orthorhombic BaCu<sub>3</sub>O<sub>4</sub> in Cmmm was studied in r²SCAN+U, quasi-harmonic to first order, at constant pressure, with the electrons' part, if any, where its heat capacity at constant pressure at 300 K by r2SCAN+U equals 166.4 J/(mol K).
tetragonal MgNiO<sub>2</sub> in P4/mmm was studied in r²SCAN+U, quasi-harmonic to first order, at constant pressure, with the electrons' part, if any, where its heat capacity at constant pressure at 300 K by r2SCAN+U equals 78.4 J/(mol K).
Within r²SCAN+U, quasi-harmonic to first order, at constant pressure, with the electrons' part, if any, Li2MnSi2O6 in Fdd2 is found to have a heat capacity at constant pressure at 300 K by r2SCAN+U of 184 J/(mol K).
Within r²SCAN+U, quasi-harmonic to first order, at constant pressure, with the electrons' part, if any, trigonal Mn<sub>2</sub>TiO<sub>6</sub> in P-31m is found to have a heat capacity at constant pressure at 300 K by r2SCAN+U of 161.1 J/(mol K).
Within r²SCAN+U, quasi-harmonic to first order, at constant pressure, with the electrons' part, if any, monoclinic AlTiBO<sub>5</sub> in P2<sub>1</sub>/c is found to have a heat capacity at constant pressure at 300 K by r2SCAN+U of 123.2 J/(mol K).
Within r²SCAN+U, quasi-harmonic to first order, at constant pressure, with the electrons' part, if any, BaNi2Sc8O15 in Cmc21 is found to have a heat capacity at constant pressure at 300 K by r2SCAN+U of 512 J/(mol K).
Within r²SCAN+U, quasi-harmonic to first order, at constant pressure, with the electrons' part, if any, γ-Ni<sub>2</sub>SiO<sub>4</sub> is found to have a heat capacity at constant pressure at 300 K by r2SCAN+U of 122.5 J/(mol K). In experiments on Ni2SiO4 (Fd-3m), the heat capacity is 120.8 J/(mol K) (298.15 K, evaluated compilation).
Cu3MgV4O14 in P1 was studied in r²SCAN+U, quasi-harmonic to first order, at constant pressure, with the electrons' part, if any, where its heat capacity at constant pressure at 300 K by r2SCAN+U equals 403 J/(mol K).
monoclinic Ti<sub>2</sub>VO<sub>5</sub> in C2/c was studied in r²SCAN+U, quasi-harmonic to first order, at constant pressure, with the electrons' part, if any, where its heat capacity at constant pressure at 300 K by r2SCAN+U equals 151.2 J/(mol K).
Within r²SCAN+U, quasi-harmonic to first order, at constant pressure, with the electrons' part, if any, schafarzikite-type CoAs<sub>2</sub>O<sub>4</sub> is found to have a heat capacity at constant pressure at 300 K by r2SCAN+U of 137.9 J/(mol K).
spinel Ni<sub>2</sub>GeO<sub>4</sub> was studied in r²SCAN+U, quasi-harmonic to first order, at constant pressure, with the electrons' part, if any, where its heat capacity at constant pressure at 300 K by r2SCAN+U equals 130.9 J/(mol K).
Within r²SCAN+U, quasi-harmonic to first order, at constant pressure, with the electrons' part, if any, monoclinic CaNiSi<sub>2</sub>O<sub>6</sub> in C2/c is found to have a heat capacity at constant pressure at 300 K by r2SCAN+U of 169 J/(mol K).